{"formula": "Ge1 I2 La2", "sg": "R-3m, #166", "case": "P dopant on a Ge site, 1 in 7", "xc": "r2SCAN+D3(BJ)-ATM", "remark": "doubtful", "substitution energy [eV]": -1.80}
{"formula": "La1 Lu1 O3", "sg": "R3c, #161", "xc": "r2SCAN", "bulk elastic modulus [GPa]": 131}
{"formula": "Nb18CrGa11", "sg": "C2", "xc": "r2SCAN", "shear modulus G [GPa]": 102, "E-modulus [GPa]": 255}
{"formula": "La2 Ni1 Rh3", "sg": "R-3m, #166", "xc": "r2SCAN", "La-site V_zz [×10²¹ V/m²]": 2.09, "asymmetry parameter of the electric field gradient at La": 0.00, "absolute value of the nuclear quadrupole coupling constant of lanthanum [MHz]": 10.4, "highest ν_NQR(La) [MHz]": 2.23, "Ni-site V_zz [×10²¹ V/m²]": -2.34, "asymmetry parameter of the electric field gradient at Ni": 0.00}
{"formula": "Ir3 Y1 Zr2", "sg": "P4/mmm, #123", "xc": "r2SCAN", "bulk modulus [GPa]": 156}
{"formula": "Ag1 La1 Mo2 O8", "sg": "I-4, #82", "xc": "r2SCAN", "F_vib including zero-point energy at 50 K [meV per atom]": 64, "F_vib including zero-point energy at 100 K [meV per atom]": 61, "F_vib including zero-point energy at 200 K [meV per atom]": 48, "F_vib including zero-point energy at 298 K [meV per atom]": 27, "F_vib including zero-point energy at 600 K [meV per atom]": -75, "F_vib including zero-point energy at 1000 K [meV per atom]": -264}
{"formula": "Al2 Ca2 Hf2 O9", "sg": "Pbcn, #60", "case": "H interstitial", "xc": "r2SCAN with HSE06 band edges", "remark": "further charges may be stable", "E(+1/-1) - E_VBM [eV]": 4.37, "E_CBM - E(+1/-1) [eV]": 2.47}
{"formula": "MgPb2SnTe4", "sg": "P2/m", "xc": "TM", "formation enthalpy [eV atom⁻¹]": -0.47}
{"formula": "MgZr4Zn", "sg": "P4/mmm", "xc": "r2SCAN", "mean atoms-in-molecules (AIM) charge on Mg [e]": 0.92, "mean atoms-in-molecules (AIM) charge on Zr [e]": 0.14, "mean atoms-in-molecules (AIM) charge on Zn [e]": -1.22}
{"formula": "Ba4TiP4", "sg": "P42/nmc", "xc": "r2SCAN+rVV10", "absolute value of the nuclear quadrupole coupling constant of titanium [MHz]": 5.88, "highest ν_NQR(Ti) [MHz]": 1.26, "P-site V_zz [×10²¹ V/m²]": -1.83, "asymmetry parameter of the electric field gradient at P": 0.92}
{"formula": "In4GaSb2As3", "sg": "Cm", "case": "-0.5% biaxial strain in the (100) plane", "xc": "PBEsol", "E_strain [meV per atom]": 0.635, "⟨σ_∥⟩ (tension positive) [GPa]": -0.521}
{"formula": "Ca2 Cu1 O3", "sg": "Immm, #71", "xc": "r2SCAN", "formation enthalpy [eV atom⁻¹]": -2.42}
{"formula": "Pu1 Ru1 Sb1", "sg": "P-62m, #189", "xc": "r2SCAN", "DOS at the Fermi level (SOC included) [per eV per atom]": 1.06}
{"formula": "O2 V1", "sg": "C2/c, #15", "experimental value": "O2 V1 (P21/c): volume 9.84 Å³/atom (diffraction)", "xc": "r2SCAN+U", "mean atomic volume [Å3/atom]": 11.9}
{"formula": "NaCl-type InTe", "case": "Ru dopant on an In site, 1 in 16", "xc": "MS1", "electronic density of states near the Fermi level (within about 0.4 eV) [states/eV per atom]": 0.396}
{"formula": "TiVC2", "sg": "P63/mmc", "xc": "r2SCAN", "mean atomic volume [Å3/atom]": 9.5}